Q: What does r2SCAN give for AgClF4 [I4/mcm]?
A: The net magnetic moment is 0.0 μB/atom.

Q: What does r2SCAN give for Dy3GaO6 [Cmc21] (remark: 4f moments left out)?
A: The net magnetic moment is 0.0 μB/atom.

Q: What does r2SCAN give for As2 Th1 U1 [P4/mmm, #123]?
A: The net magnetic moment is 0.0 μB/atom.

Task: estimate the r2SCAN result for Ge1 Li1 Mg1 Ru1 [F-43m, #216].
Answer: net magnetic moment 0.0 μB/atom

Q: What does r2SCAN give for K2 Na2 O5 W1 [C2/c, #15]?
A: The net magnetic moment is 0.0 μB/atom.

Task: estimate the r²SCAN+rVV10 result for Ni1 S5 Ta2 [Cmcm, #63].
Answer: net magnetic moment 0.0 μB/atom

Task: estimate the r2SCAN result for Zn3S2F2 [Cm].
Answer: net magnetic moment 0.0 μB/atom

Q: What does r²SCAN+U give for MnFeTeO6 [P42nm]?
A: The net magnetic moment is 0.1 μB/atom.

Q: What does PBE give for Ta8Os3B6 [Cmmm]?
A: The net magnetic moment is 0.0 μB/atom.

Task: estimate the r2SCAN result for Mn2 Ni4 P6 Sr3 [I4/mmm, #139].
Answer: net magnetic moment 0.0 μB/atom

Task: estimate the r2SCAN result for C2 K1 O6 Sc1 [R-3m, #166].
Answer: net magnetic moment 0.0 μB/atom

Q: What does BEEF-vdW give for AgCrSe2 [P63mc] (remark: the magnetic order is undecided)?
A: The net magnetic moment is 0.8 μB/atom.
Experimentally, AgCrSe2 (hexagonal delafossite-type, polar R3m) has a saturation moment per atom of 0.7 μB (single crystal, in a saturating field, pulsed-field magnetization).

Q: What does r2SCAN give for Ba3Ir4Ge4 [I-43m]?
A: The net magnetic moment is 0.0 μB/atom.

Task: estimate the r²SCAN+rVV10 result for Au1 La1 Pt1 [Pnma, #62].
Answer: net magnetic moment 0.0 μB/atom

Task: estimate the r²SCAN+rVV10 result for LiOH·2H2O [P1].
Answer: net magnetic moment 0.0 μB/atom

Q: What does r2SCAN give for huntite-type GdAB (remark: the magnetic order is undecided)?
A: The net magnetic moment is 0.3 μB/atom.

Task: estimate the PBE result for B1 La2 O6 Sb1 [Pm, #6].
Answer: net magnetic moment 0.0 μB/atom

Task: estimate the r2SCAN result for clinopyroxene-type lithium metavanadate.
Answer: net magnetic moment 0.0 μB/atom

Task: estimate the r2SCAN result for O6 Pa2 Sr1 [Immm, #71].
Answer: net magnetic moment 0.0 μB/atom

Task: estimate the r2SCAN result for O7 Ta3 [I-4m2, #119].
Answer: net magnetic moment 0.0 μB/atom

Q: What does r2SCAN give for As2 Cr1 K2 Na1 [C2/m, #12]?
A: The net magnetic moment is 0.5 μB/atom.

Q: What does r2SCAN give for Cr1 F6 Na1 [R-3, #148] (remark: the magnetic order is undecided)?
A: The net magnetic moment is 0.1 μB/atom.

Task: estimate the r2SCAN result for Ba5Au2O8 [I4/mmm].
Answer: net magnetic moment 0.0 μB/atom

Task: estimate the HSE06+D3 result for Ge2 Li1 P3 [Imm2, #44].
Answer: net magnetic moment 0.0 μB/atom